DFT results

At the r2SCAN level, GdSrLiS3 (C2/m, no. 12) shows an average volume per atom of 23.0 A^3/atom. At the r2SCAN level, Sn3Co (Cmce, no. 64) shows an average volume per atom of 21.1 A^3/atom. According to r²SCAN+rVV10, Sc2Te (P63/mmc) has an average volume per atom of 25.9 A^3/atom. According to r2SCAN, Zn2Hg2CdSe5 (R3m, no. 160) has an average volume per atom of 26.6 A^3/atom. At the r²SCAN+U level, Mn2Li2Si4O11 (P-1, no. 2) shows an average volume per atom of 11.4 A^3/atom. At the r²SCAN+rVV10 level, NiCoTi2Si2 (R3m, no. 160) (under biaxial strain of +1% in the (0001) plane) shows an average volume per atom of 14.5 A^3/atom. At the r2SCAN level, ZnCuMn4C2 (P-6m2, no. 187) shows an average volume per atom of 11.1 A^3/atom. At the r2SCAN level, V4Nb3TaO20 (Pm, no. 6) shows an average volume per atom of 16.5 A^3/atom. According to r2SCAN, Rb2YScSe4 (P2/m) has an average volume per atom of 29.2 A^3/atom. According to r²SCAN+rVV10, Bi2CdBaCs2 (Pmc21, no. 26) has an average volume per atom of 40.9 A^3/atom. At the r²SCAN+D4 level, Cd7S4Se3 (R3m) shows an average volume per atom of 26.5 A^3/atom. According to PBEsol, Au3Co2Ti3 (P-62m, no. 189) (4 GPa) has an average volume per atom of 14.3 A^3/atom. According to r²SCAN+rVV10, IF3 (Pnma) has an average volume per atom of 16.4 A^3/atom. According to r2SCAN, Cr3TiGe2C2 (P3m1, no. 156) has an average volume per atom of 12.3 A^3/atom. At the PET-OMAD-S (machine-learned potential) level, IrSrGe2 (R-3m, no. 166) (under biaxial strain of +1.5% in the (0001) plane) shows an average volume per atom of 21.1 A^3/atom. According to WC, GaAuCa4 (P4/mmm, no. 123) has an average volume per atom of 28.7 A^3/atom. According to HISS, rock salt indium(III) nitride (Fm-3m, no. 225) has an average volume per atom of 12.2 A^3/atom. When InN (P63mc) is measured, the volume is 15.39 Å³/atom (diffraction). According to r2SCAN, In5Ge3 (P-3m1, no. 164) has an average volume per atom of 26.1 A^3/atom. According to PET-OMAD-S (machine-learned potential), ZnBe2Se3 (Cc, no. 9) has an average volume per atom of 18.5 A^3/atom. At the OFR2 level, AlGaFe (I4mm, no. 107) (6 GPa) shows an average volume per atom of 12.0 A^3/atom. At the SOGGA11 level, In3NiSc4 (P4/mmm, no. 123) (FM state) shows an average volume per atom of 22.3 A^3/atom. At the r2SCAN level, AlZn2Ca5 (I4/mcm, no. 140) shows an average volume per atom of 29.8 A^3/atom. At the r2SCAN level, GaZnAuSc (F-43m, no. 216) shows an average volume per atom of 17.0 A^3/atom. According to r²SCANh, GdSiO (C2/m, no. 12) (+2% [11-20] uniaxial strain) has an average volume per atom of 18.0 A^3/atom. At the r2SCAN level, Pt3Pd2W (P2/m, no. 10) shows an average volume per atom of 15.1 A^3/atom. According to HSEsol, ZnHgSi2As4 (Pc, no. 7) has an average volume per atom of 22.2 A^3/atom. At the r²SCAN+U level, Mn3O4F2 (P-1, no. 2) shows an average volume per atom of 10.3 A^3/atom. At the AM05 level, AlIn2N2P (P3m1, no. 156) shows an average volume per atom of 17.0 A^3/atom. At the PBEsol level, GaAl3N4 (P-43m, no. 215) shows an average volume per atom of 10.7 A^3/atom. According to r²SCAN+rVV10, GaY8Sb3Te4 (R-3m, no. 166) has an average volume per atom of 29.0 A^3/atom. According to PBEsol, GaInCu4Zr10 (Cmmm, no. 65) (15 GPa) has an average volume per atom of 16.8 A^3/atom. According to r²SCAN+U, barium chromate (R-3m, no. 166) (nonmagnetic calculation) has an average volume per atom of 17.0 A^3/atom. As measured, BaCrO4 (Pnma) has a volume of 15.38 Å³/atom (diffraction).